C12H20O4 [P21] / r2SCAN+rVV10 / atomic volume: 7 Å3/atom
monoclinic GaPtNi [C2/m] / r2SCAN / atomic volume: 13 Å3/atom
orthorhombic magnesium orthosilicate [Cmc21], at 15 GPa / MS1 / atomic volume: 8 Å3/atom; vs observed: Mg2SiO4 (Pnma) at ambient pressure: volume = 10.34 Å³/atom (diffraction)
L12 Pt3Mn / HSE06 / atomic volume: 15 Å3/atom; vs observed: volume = 14.83 Å³/atom (diffraction)
triclinic NiCoFeSi2P4 [P-1] / r2SCAN / atomic volume: 13 Å3/atom
monoclinic Cu5Co2 [C2/m] / PET-OMat-S (machine-learned potential) / atomic volume: 12 Å3/atom
tetragonal PbNi5Ge [P4/mmm] / MACE-MPA-0 (machine-learned potential) / atomic volume: 14 Å3/atom
monoclinic FeNa4O3 [Cc] / r2SCAN+U / atomic volume: 15 Å3/atom; vs observed: volume = 14.99 Å³/atom (diffraction)
triclinic C17H13ClFNO3 [P-1] / r2SCAN+rVV10 / atomic volume: 10 Å3/atom
monoclinic rubidium carbonate [P21/c] / PBEsol / atomic volume: 18 Å3/atom; vs observed: volume = 17.97 Å³/atom (diffraction)
trigonal ZnAsSe [P-3m1] / PET-MAD-S 1.6 (machine-learned potential) / atomic volume: 26 Å3/atom
monoclinic lead thiosilicate [P21/m] / PBEsol / atomic volume: 24 Å3/atom; vs observed: Pb2SiS4 (P21/c): volume = 24.43 Å³/atom (diffraction)
HfV [R-3m] / r2SCAN / atomic volume: 18 Å3/atom
tetragonal Au3Rb2Fr [P4/mmm] / r2SCAN / atomic volume: 36 Å3/atom
Ti2BiSb3 [Fmm2] / PBEsol / atomic volume: 22 Å3/atom
orthorhombic AlCrZr [Amm2] / r2SCAN / atomic volume: 18 Å3/atom
In2SSe2 [Cm] / PBEsol / atomic volume: 27 Å3/atom
Cu5InO4 [P-3m1] / r2SCAN / atomic volume: 13 Å3/atom
orthorhombic HfSi2GeO8 [Cmm2] / PBEsol / atomic volume: 9 Å3/atom
rhombohedral LaBaNO [R3m], +0.5% biaxial strain in the (10-10) plane / TM / atomic volume: 20 Å3/atom
tetragonal HfMgK2Te4 [I-42m] / PBEsol / atomic volume: 33 Å3/atom
tetragonal Li4OBr2 [I4/mmm], +1.5% uniaxial strain along [110] / PET-MAD-S 1.6 (machine-learned potential) / atomic volume: 15 Å3/atom
orthorhombic Co2Ba2O5 [Pnma] / r2SCAN+U / atomic volume: 15 Å3/atom
orthorhombic WFe2O6 [Pbcn] / r2SCAN+U / atomic volume: 11 Å3/atom; vs observed: volume = 10.59 Å³/atom (diffraction)